With r2SCAN, we obtain for ZnAl2Si2 (space group Pmma, #51) a net magnetic moment μ of 0.00 Bohr magnetons per atom.

Calculations on erbium stannate (space group Fd-3m, #227) with r2SCAN yield a shear modulus of 106 GPa, an E of 268 GPa, a ν of 0.27, a ρ of 8.25 g/cm³, a bulk modulus −V(∂P/∂V) of 193 GPa and a universal anisotropy factor AU of 0.04. In the lab, it shows a bulk modulus of 193.5 GPa (powder, ultrasonic resonance).

Calculations on Nb2Sn3S10 (space group C2/m, #12) (+4.5% shear strain between [010] and [100]) with r2SCAN+D3(BJ) (remark: doubtful: the cells may differ in a second way, such as a distortion that only some of them made, so their differences needn't come from the stated change) yield a calculated energy gap of 0.48 eV.

Calculations on BaPtSn2Ge (space group I4mm) with r2SCAN yield a wavelength of the dip in R(λ) of 750 nm and a reflectance at the dip of 51 %.

Calculations on ZnMnAsO6 (space group P-31c) with r2SCAN+U yield a 3d-projected local density of states at the Fermi level per eV per zinc atom of 0.068, a 3d-projected local density of states at the Fermi level per eV per manganese atom of 0.23, a 4s-projected local density of states at the Fermi level per eV per arsenic atom of 0.001, a 4p-projected local density of states at the Fermi level per eV per arsenic atom of 0.007 and a 2p-projected local density of states at the Fermi level per eV per oxygen atom of 0.56.

With r2SCAN with HSE06 band edges, we obtain for Mg on Ca's site in Ca3MgO4 (space group Cmmm) (site 4f at 0.25 0.25 0.5, in the growth that favours it most) an E_form at the VBM (q = 0) of 0.16 eV.

With r2SCAN, we obtain for Pd5Pt6Sb (space group Immm, #71) a bare Drude plasma energy of 4.10 eV, a lowest unscreened intraband plasma energy over electric-field directions of 3.84 eV, a plasmonic FOM (−Re ε/Im ε) at 633 nm of 0.70, a solar absorptance αs (opaque) of 28 %, a T_lum (film thickness 10 nm) of 21 % and a spectral extent of optical hyperbolicity of 0.00 eV.

With r2SCAN, we obtain for Ca2PdGa6 (space group P-3m1, #164) a bulk elastic modulus of 70 GPa.